- MoGe2 [P6222, no. 180]: PBEsol+DMFT electronic specific heat coefficient 0.888 mJ/(mol K²)
- Li6MgPb2 [P-3m1, no. 164]: DFT-r2SCAN ΔE_hull 24 meV atom⁻¹, atomisation energy per atom 2.20 eV atom⁻¹, D(EF) 0.18 per eV per atom, γ_band 3.78 mJ/(mol K²), mass density 4.73 g cm⁻³, formation energy per atom including spin-orbit coupling -0.349 eV atom⁻¹
- La2Ag3AuZn4 [P-4m2, no. 115]: DFT-r2SCAN ΔE_hull 63 meV atom⁻¹, atomisation energy per atom 2.91 eV atom⁻¹, D(EF) 0.78 per eV per atom, γ_band 18.3 mJ/(mol K²), mass density 8.42 g cm⁻³, formation energy per atom including spin-orbit coupling -0.340 eV atom⁻¹
- La2Mg3Zn2 [C2/m, no. 12]: DFT-r2SCAN ΔE_hull 53 meV atom⁻¹, atomisation energy per atom 2.49 eV atom⁻¹, D(EF) 0.57 per eV per atom, γ_band 9.31 mJ/(mol K²), mass density 4.50 g cm⁻³
- Ta4Mn [I4/m, no. 87]: PBEsol+DMFT electronic specific heat coefficient 10.490 mJ/(mol K²)
- glassy lanthanum hafnium oxynitride (La0.62Hf0.38O0.935N0.503): r2SCAN+rVV10 (remark: a learned potential made the glass) vibrational contribution to the entropy at 300 K 2.99 k_B per atom, zero-point energy (ZPE) 55.2 meV atom⁻¹
- NbOI2 [C2, no. 5]: r2SCAN+rVV10 constant-volume heat capacity at 50 K 33.6 J/(mol K), constant-volume heat capacity at 100 K 62.0 J/(mol K), constant-volume heat capacity at 200 K 82.8 J/(mol K), constant-volume heat capacity at 298 K 90.0 J/(mol K), constant-volume heat capacity at 600 K 96.8 J/(mol K), constant-volume heat capacity at 1000 K 98.8 J/(mol K); vs measured: heat capacity = 97.92 J/(mol K) (293 K, differential scanning calorimetry)
- Ti2VIr [P4/mmm]: DFT-r2SCAN ΔE_hull 37 meV atom⁻¹, atomisation energy per atom 5.92 eV atom⁻¹, D(EF) 0.85 per eV per atom, γ_band 8.04 mJ/(mol K²), mass density 9.40 g cm⁻³, formation energy per atom including spin-orbit coupling -0.630 eV atom⁻¹
- C14 Mo2Co3Si: DFT-r2SCAN ΔE_hull 34 meV atom⁻¹, atomisation energy per atom 5.20 eV atom⁻¹, D(EF) 1.00 per eV per atom, γ_band 14.16 mJ/(mol K²), mass density 9.22 g cm⁻³
- Li3SrN3 [P1, no. 1]: a learned potential, harmonic, on a structure that the potential relaxed and DFT didn't ω_upper/ω_lower of the lowest phonon gap (MLIP, 1 if none) 2.15, zero-point energy from a machine-learned potential 67.3 meV atom⁻¹, vibrational entropy at 298 K from a machine-learning potential 147.0 J/(mol K)
- SrRh6Sn3As [P-6m2]: DFT-r2SCAN ΔE_hull 0.0 meV atom⁻¹, atomisation energy per atom 4.85 eV atom⁻¹, D(EF) 0.40 per eV per atom, γ_band 10.4 mJ/(mol K²), mass density 9.67 g cm⁻³, formation energy per atom including spin-orbit coupling -0.565 eV atom⁻¹
- RuCo3Ni3 [R3m]: PBEsol+DMFT electronic specific heat coefficient 93.87 mJ/(mol K²)
- Cr4Al5 [I4/mmm]: PBEsol+DMFT electronic specific heat coefficient 64.206 mJ/(mol K²)
- TiCuSn [P63mc, no. 186]: PBEsol+DMFT at 600 K with a fixed double counting magnetic-ion contribution to the states at the poorer edge of the DMFT gap (0 if there is no gap or a wide band sets it) 0.00 %, electronic heat capacity coefficient by DMFT 5.82 mJ/(mol K²)
- MoNi2Au [P4/mmm, no. 123]: DFT-r2SCAN ΔE_hull 95 meV atom⁻¹, atomisation energy per atom 4.53 eV atom⁻¹, D(EF) 0.63 per eV per atom, γ_band 5.88 mJ/(mol K²), mass density 12.67 g cm⁻³, formation energy per atom including spin-orbit coupling 0.047 eV atom⁻¹
- Pt3Ge2 [Pnma, no. 62]: DFT-r2SCAN constant-volume heat capacity at 50 K 53.0 J/(mol K), constant-volume heat capacity at 100 K 93.0 J/(mol K), constant-volume heat capacity at 200 K 115.0 J/(mol K), constant-volume heat capacity at 298 K 120.0 J/(mol K), constant-volume heat capacity at 600 K 123.5 J/(mol K), constant-volume heat capacity at 1000 K 124.5 J/(mol K)
- Ni2RhSe4 [Imma, no. 74]: DFT-r2SCAN ΔE_hull 0.0 meV atom⁻¹, atomisation energy per atom 3.98 eV atom⁻¹, D(EF) 0.48 per eV per atom, γ_band 7.91 mJ/(mol K²), mass density 6.97 g cm⁻³
- RuNiCo6 [Pmm2, no. 25]: PBEsol+DMFT electronic specific heat coefficient 93.28 mJ/(mol K²)
- Ta5Nb4Ni28 [C2/m, no. 12]: r2SCAN, harmonic high-to-low edge ratio of the lowest-lying vibrational band gap at the r2SCAN level (1 if no gap opens) 1, E_ZPE (r2SCAN) 35.2 meV atom⁻¹, entropy of lattice vibrations at 298 K at the r2SCAN level 1080 J/(mol K), CV per unit volume at 298 K (r²SCAN, harmonic) 3.21 MJ/(m³·K)
- LaFeRu [Imma, no. 74]: DFT-r2SCAN ΔE_hull 108 meV atom⁻¹, atomisation energy per atom 5.02 eV atom⁻¹, D(EF) 0.64 per eV per atom, γ_band 4.56 mJ/(mol K²), mass density 8.86 g cm⁻³
- tetragonal AgI: r2SCAN+rVV10 constant-volume heat capacity at 50 K 34.4 J/(mol K), constant-volume heat capacity at 100 K 44.8 J/(mol K), constant-volume heat capacity at 200 K 48.4 J/(mol K), constant-volume heat capacity at 298 K 49.2 J/(mol K), constant-volume heat capacity at 600 K 49.8 J/(mol K), constant-volume heat capacity at 1000 K 49.8 J/(mol K); vs measured: AgI (phase not stated): heat capacity = 56.82 J/(mol K) (298 K)
- VNi5As [P4/mmm, no. 123]: PBEsol+DMFT electronic specific heat coefficient 32.767 mJ/(mol K²)
- MgMn2B2 [I4/mmm, no. 139]: PBEsol+DMFT electronic specific heat coefficient 27.200 mJ/(mol K²)
- orthorhombic LaTiO3, uniaxially strained by +0.8% along [001]: PBEsol+DMFT electronic specific heat coefficient 13.255 mJ/(mol K²)
- La5Pt2O12 [C2/m]: DFT-r2SCAN constant-volume heat capacity at 50 K 70 J/(mol K), constant-volume heat capacity at 100 K 175 J/(mol K), constant-volume heat capacity at 200 K 319 J/(mol K), constant-volume heat capacity at 298 K 388 J/(mol K), constant-volume heat capacity at 600 K 448 J/(mol K), constant-volume heat capacity at 1000 K 464 J/(mol K)
- ZrNb2Pd9 [I4/mmm, no. 139]: DFT-r2SCAN ΔE_hull 17 meV atom⁻¹, atomisation energy per atom 5.18 eV atom⁻¹, D(EF) 0.36 per eV per atom, γ_band 10.2 mJ/(mol K²), mass density 10.99 g cm⁻³
- CaRuCuSi2 [I-4m2, no. 119], under biaxial strain of -1% in the (001) plane: PBEsol+DMFT electronic specific heat coefficient 6.555 mJ/(mol K²)
- Pd2Pt3 [I4/mmm, no. 139]: DFT-r2SCAN ΔE_hull 13 meV atom⁻¹, atomisation energy per atom 5.07 eV atom⁻¹, D(EF) 1.55 per eV per atom, γ_band 18.30 mJ/(mol K²), mass density 17.51 g cm⁻³, formation energy per atom including spin-orbit coupling -0.029 eV atom⁻¹
- MgO [P42/mnm, no. 136]: PET-OMAD-S (machine-learned potential) lowest ω_opt(Γ) (< 0 if imaginary) 98.50 1/cm, direction-averaged CLTE at 300 K 4.628 10⁻⁶/K, mode-averaged Grüneisen parameter at T = 300 K 0.589, Cp(300 K) 36.94 J/(mol K), S at 298.15 K 30.94 J/(mol K); vs measured: MgO (Fm-3m): linear thermal expansion coefficient = 10.5 10⁻⁶/K (300 K, handbook value), standard entropy = 6.4 cal/(mol K) (298 K, low-temperature heat capacity); MgO (periclase, Fm-3m): heat capacity = 8.94 cal/(mol K) (298 K); MgO (rock salt, Fm-3m): Grüneisen parameter = 1.515 (293 K)
- amorphous Zr30Cu20Ni20Nb15Ti15: DFT-r2SCAN (remark: a learned potential made the glass) total DOS at the Fermi level 0.89 per eV per atom, unrenormalized Sommerfeld coefficient γ 2.5 ×10⁻⁴ k_B/K per atom
- Li2BeSiO4 [Pc, no. 7], element: Li: r2SCAN+rVV10, harmonic, at constant volume r2SCAN harmonic phonon heat capacity at 298 K 120.8 J/(mol K)
- MgMoO4 [Cmcm, no. 63]: DFT-r2SCAN lowest ω_opt(Γ) (< 0 if imaginary) 113.6 1/cm, direction-averaged CLTE at 300 K 10.36 10⁻⁶/K, mode-averaged Grüneisen parameter at T = 300 K 0.837, Cp(300 K) 109.80 J/(mol K), S at 298.15 K 108.30 J/(mol K); vs measured: MgMoO4 (C2/m): heat capacity = 26.57 cal/(mol K) (298 K), standard entropy = 118.8 J/(mol K) (298 K)